DFT results

With r2SCAN+rVV10, we obtain for trigonal TaSc2FeS6 (P-31m, No. 162) a density ρ of 4.43 g/cc, a decomposition energy (negative if stable) of 65 meV atom⁻¹, a cohesive energy of 5.54 eV atom⁻¹ and a DOS at EF of 0.26 per eV per atom. With r2SCAN, we obtain for tetragonal Pd7GeSb2 (I4/mmm, No. 139) a Pd–Sb nearest-neighbor distance of 2.67 Å, a Pd–Ge nearest-neighbor distance of 2.75 Å and a shortest Pd–Pd bond length of 2.75 Å. With r2SCAN, we obtain for cubic NdK2IO6 (Fm-3m, No. 225) an I–O nearest-neighbor distance of 1.88 Å, a Nd–O nearest-neighbor distance of 2.33 Å and a K–O nearest-neighbor distance of 2.98 Å. Calculations on monoclinic Rh2SrO4 (P2/c, No. 13) with r2SCAN yield a formation energy from the elements of -1.59 eV atom⁻¹. Calculations on an orthorhombic SiSe2(110)/orthorhombic GeSe(100) junction with r2SCAN+rVV10 yield a work per unit area to separate the interface into two free surfaces of 0.20 J/m², a shortest interatomic distance across the interface of 3.35 Å and a dipole-induced potential shift at the interface of -0.16 eV. With r2SCAN, we obtain for cubic Ag7BaF12 (Im-3, No. 204) a density of electronic states at εF of 0.46 per eV per atom. With r2SCAN, we obtain for SrZnOsO5 (P-1) a spontaneous magnetization of 0.040 T and a spin polarization at the Fermi level of -30 %. Calculations on tetragonal Ga2CuIr2FeHf2 (P-4m2, No. 115) with r2SCAN yield a bulk modulus K of 180 GPa. Calculations on TmNiIn (P-62m) with r2SCAN yield an ε2 at 0.5 eV excluding the intraband (Drude) term of 36, an ε2 at 0.75 eV excluding the intraband (Drude) term of 33, an ε2 at 1 eV excluding the intraband (Drude) term of 35, an ε2 at 1.25 eV excluding the intraband (Drude) term of 23, an ε2 at 1.5 eV excluding the intraband (Drude) term of 19 and an ε2 at 2 eV excluding the intraband (Drude) term of 17. Calculations on LiNd2S3 (C2/m) with r2SCAN yield a formation energy from the elements of -2.13 eV atom⁻¹. Calculations on monoclinic Ca2BaCs2Se4 (C2/m, No. 12) with PET-OMAD-S (machine-learned potential) yield an atomic volume of 37.8 A^3/atom. Calculations on p-type transport in low-temperature Ru2Ge3 with r2SCAN + spin-orbit coupling (remark: The undoped crystal's own electrons and holes change the coefficient by 10 μV/K or more up to 10¹⁸ per cm³ at 600 K and up to 10¹⁹ at 900 K, and the second set's often at heavier doping and lower temperature too. Those values hang on the gap, and on giving electrons and holes the same relaxation time. In the DFT code and without spin-orbit coupling, HSE06 gives these bands a gap of 0.87 eV) yield a largest ratio of power factor to scattering time at 300 K of 2.5 ×10¹⁰ W/(m K² s), a largest ratio of power factor to scattering time at 600 K of 6.5 ×10¹⁰ W/(m K² s) and a largest ratio of power factor to scattering time at 900 K of 11 ×10¹⁰ W/(m K² s). With r2SCAN, we obtain for monoclinic CuNi4Mn (P21/m, No. 11) a 3d-projected local density of states at the Fermi level per eV per manganese atom of 0.27, a 3d-projected local density of states at the Fermi level per eV per nickel atom of 0.77 and a 3d-projected local density of states at the Fermi level per eV per copper atom of 0.18. Calculations on triclinic Al2Be2Si2P5N (P1, No. 1) with r2SCAN yield an atomic volume of 16.0 A^3/atom. With r2SCAN, we obtain for Li replacing Ag (Li_Ag) in tetragonal CuAg2SbSe4 (I-42m, No. 121) (1 of 8 replaced) a DOS within ~0.4 eV of EF of 0.260 states/eV per atom. Calculations on LaCr4N4 (I4/m) with r2SCAN yield a net magnetic moment μ of 0.00 μ_B/atom. With r2SCAN+DMFT at 600 K with J = 0.88 eV and a fixed double counting, we obtain for orthorhombic CoMnSi (j: 0.88, double counting: fixed, bands: r2scan, kelvin: 600) a DMFT magnetic-ion character of the band-edge states (lesser of the two edge values, 0 if there is no gap or a broad band defines it) of 0.00 %. Calculations on tetragonal WNi4CoFe2 (P4/mmm, No. 123) (superlattice with 2/2 periodicity) with PET-OMat-S (machine-learned potential) yield an atomic volume of 11.4 A^3/atom. Calculations on tetragonal RhLaSi3 (I4mm, No. 107) with r2SCAN yield a temperature coefficient of resistance (TCR) at 300 K of 0.39 % per K, a ρ(77 K) of 3.6 μΩ-cm, a ρ_wire (8 nm, 300 K, best of three axes) of 47 μΩ-cm, a current-weighted electron mean free path at 300 K of 6.3 nm, a Drude momentum relaxation time at 300 K of 9.1 fs and an electronic thermal conductivity LσT at 300 K (Wiedemann–Franz) of 25 W m⁻¹ K⁻¹. Calculations on amorphous Y0.7Ga0.3O1.5 on InAs with r2SCAN (remark: a learned potential made the glass; this method failed its lab check) yield a gate dielectric density of 4.921 g/cc and an ε∞ of the gate dielectric of 3.630. With HSE06, we obtain for orthorhombic InMgAg2F7(013) surface (Imma, No. 74) (top layer 3 F, then Ag3In, from the bulk band edges) a surface electron affinity of 4.02 eV. Calculations on monoclinic Al5Rh2Ti (Cm, No. 8) (uniaxial strain ε = +1.6% along [001]) with PET-MAD-S 1.6 (machine-learned potential) yield an E_strain of 0.484 meV atom⁻¹ and a uniaxial stress σ (positive in tension) of 1.130 GPa. With vdW-DF-cx, we obtain for orthorhombic SnWTa2 (Ama2, No. 40) (remark: doubtful: it includes the strain energy of another functional's geometry) a formation energy from the elements of 0.04 eV atom⁻¹. With PET-MAD-S 1.6 (machine-learned potential), we obtain for Ti2VAg (P42/mmc) a lowest zone-center optical phonon frequency (negative if imaginary) of 96.56 cm⁻¹. With r2SCAN+U, we obtain for monoclinic W3Ba2O10 (C2/m, No. 12) a number of electrons in occupied 5p states per Ba atom of 5.9, a DOS-weighted average of E − E_VBM over occupied Ba 5p states of -12.35 eV, a number of electrons in occupied 5d states per W atom of 3.2, a DOS-weighted average of E − E_VBM over occupied W 5d states of -5.51 eV, a number of electrons in occupied 2p states per O atom of 4.9 and a DOS-weighted average of E − E_VBM over occupied O 2p states of -4.37 eV. Calculations on honeycomb sodium iridate with PBE0 yield a formation energy from the elements of -1.24 eV atom⁻¹. Experiment gives HgAgSI (high-temperature orthorhombic) a density of 6.7 g/cm³ (X-ray density). Calculations on orthorhombic HgAgSI (P212121, No. 19) with r2SCAN+rVV10 yield a density ρ of 6.71 g/cc, a decomposition energy (negative if stable) of -7 meV atom⁻¹ and a cohesive energy of 2.35 eV atom⁻¹. Calculations on Au6GeBi2 (P-3m1) with r2SCAN yield a number of electrons in occupied 6s states per Bi atom of 2.0, a bismuth 6s band centre (filled states only, Fermi level at zero) of -11.15 eV, a number of electrons in occupied 6p states per Bi atom of 3.1 and a bismuth 6p band centre (filled states only, Fermi level at zero) of -3.71 eV. With r2SCAN, we obtain for CaCuIn6 (P4/mmm) a 3d-projected local density of states at the Fermi level per eV per calcium atom of 0.23, a 3d-projected local density of states at the Fermi level per eV per copper atom of 0.058, a 5s-projected local density of states at the Fermi level per eV per indium atom of 0.081 and a 5p-projected local density of states at the Fermi level per eV per indium atom of 0.25. Calculations on tetragonal Al3W2 (P4/m, No. 83) with PET-MAD-S 1.6 (machine-learned potential) yield a lowest zone-center optical phonon frequency (negative if imaginary) of 90.35 cm⁻¹. When Nb (Im-3m) is measured, the volume is 18.56 Å³/atom (diffraction). With r2SCAN, we obtain for bcc niobium an atomic volume of 18.0 A^3/atom. With HSE06, we obtain for orthorhombic barium thiosilicate (Ama2, No. 40) a calculated minimum direct energy gap of 4.30 eV and a calculated E_gap with SO coupling of 4.09 eV.